DFT results

Q: What does DFT-r2SCAN give for NaNi2Si2 (space group I4/mmm)?
A: The density is 4.50 g/cm³, the energy above competing phases is 80 meV/atom, the cohesive energy is 4.24 eV/atom and the states at Fermi level is 0.50 per eV per atom.

Task: estimate the DFT-r2SCAN result for Ba2CrPaO6 (space group Fm-3m).
Answer: volume 14.6 Å³ per atom

Q: What does DFT-PBEsol give for CdZnSe2 (space group P-4m2) (-1% uniaxial strain along [001]) (remark: doubtful)?
A: The uniaxial stress, positive in tension is -0.242 GPa.

Task: estimate the rev-vdW-DF2 result for NaZn4P3 (space group P4/mmm).
Answer: net moment 0.00 μB per atom

Task: estimate the DFT-r2SCAN result for Li2VCl4 (space group Imma).
Answer: volume 19.9 Å³ per atom

Q: What does r²SCAN+rVV10 give for CsLa3O5 (cesium lanthanum oxide) (space group R3m, no. 160)?
A: The density is 6.22 g/cm³, the energy above competing phases is 47 meV/atom and the cohesive energy is 6.38 eV/atom.

Q: What does optB88-vdW give for a sheet of VBr3 (space group R-3) (1 layer)?
A: The cleavage energy is 0.37 J/m².

Task: estimate the DFT-r2SCAN result for Cr3Si-type Nb3Sb ([001] axis strained uniaxially by -3.6%).
Answer: calculated band gap 0.00 eV
Experiment gives unstrained Nb3Sb (Pm-3n) a band gap of 0 eV (a metal, no gap).

Q: What does DFT (LDA) give for CaO (calcium oxide)?
A: The hole mass (harmonic mean over directions) is 0.815 m_e.

Q: What does DFT-PBEsol give for a 2D sheet of Hf2ZrS3Se3 (uniaxially strained by +2% along a shortest lattice vector, transverse dimensions unchanged)?
A: The ionization potential is 5.90 eV.

Task: estimate the DFT-PBEsol result for layered LiCoO2 (space group R-3m, no. 166) (biaxial ε∥ = -3%, (10-10) plane).
Answer: lowest optical phonon at the zone centre (negative if imaginary) 257.2 cm⁻¹, mean lattice thermal conductivity at 300 K 36.83 W/(m K), lattice thermal conductivity across the c axis at 300 K 49.97 W/(m K) and mean lattice thermal conductivity at 300 K with a single isotope of each element 37.65 W/(m K)
Experimentally, unstrained LiCoO2 (R-3m) has a thermal conductivity of 4 W/(m K) (polycrystal, 280 K, steady-state).

Task: estimate the DFT-r2SCAN result for intermetallic MnPdCuSn (space group R-3m, no. 166).
Answer: density 9.09 g/cm³, cohesive energy 3.89 eV/atom and states at Fermi level 0.34 per eV per atom

Q: What does PBE0@PBE give for KYS2 (space group R-3m)?
A: The calculated smallest direct gap is 4.851 eV.

Task: estimate the DFT-PBEsol result for WTiGe2Si2 (space group P4mm, no. 99).
Answer: lowest optical phonon at the zone centre (negative if imaginary) 132.0 cm⁻¹, resistivity from phonons at 300 K (in the basal plane) 16.19 μΩ cm, resistivity from phonons at 300 K (along c) 24.04 μΩ cm, electron-phonon coupling constant λ 0.317 and electrons' mean free path at 300 K 9.541 nm

Q: What does DFT-PBEsol give for MoSi2-type Hf2Cu (remark: doubtful: differences from other cells or methods may come from unequal k-meshes, smearings or other settings; without LO-TO splitting)?
A: The top optical phonon is 164 cm⁻¹.

Task: estimate the DFT-PBEsol result for Sc2AlC2 (scandium aluminum carbide) (space group I4/mmm, no. 139) (remark: without LO-TO splitting).
Answer: top optical phonon 712 cm⁻¹